According to r2SCAN meta-GGA, the (001) surface of Rh2Al9 (P21/c) (ending in Al over 3 Al) has a work function φ of 4.0 eV.
According to HSE06 + SOC, p-type transport in Si(PO4)(OH) (#15) has a S (600 K, doping 1e+18 cm⁻³) of 753 uV/K, a S (600 K, doping 1e+19 cm⁻³) of 555 uV/K, a S (600 K, doping 1e+20 cm⁻³) of 358 uV/K and a S (600 K, doping 1e+21 cm⁻³) of 172 uV/K.
According to r2SCAN + SOC, magnesium tungstate (#15) has a r2SCAN band gap with spin-orbit coupling of 4.04 eV. Experimentally, MgWO4 (wolframite, monoclinic, P2/c) has a band gap of 4.06 eV.
According to r2SCAN+U, Sr2VWO6 (#12) has a modulus of the V atomic spin moment with SO coupling of 1.49 μB and a modulus of the W atomic spin moment with SO coupling of 0.38 μB.
At the DD-PBE0 level, a neutral magnesium-on-zinc antisite defect (Mg(Zn)) (site 1 of 4) in Mg2CdZn4O7 (#160) (42-atom cell) shows a calculated largest energy gap near the Fermi level of 2.899 eV and a calculated occupied-unoccupied gap of 2.899 eV.
At the HSE06 with r2SCAN's spin-orbit shift level, a Bi2Te3/HfNBr van der Waals heterostructure shows a calculated energy gap of HfNBr of 2.97 eV.
According to GGA-PBEsol, Li2TaNbO6 (Imm2) has a V/N of 12 Å³/atom.
At the r2SCAN meta-GGA level, La3IrPt (#12) shows an ε1 at 633 nm of -0.22 and an imaginary part of the dielectric constant at a wavelength of 633 nm of 11.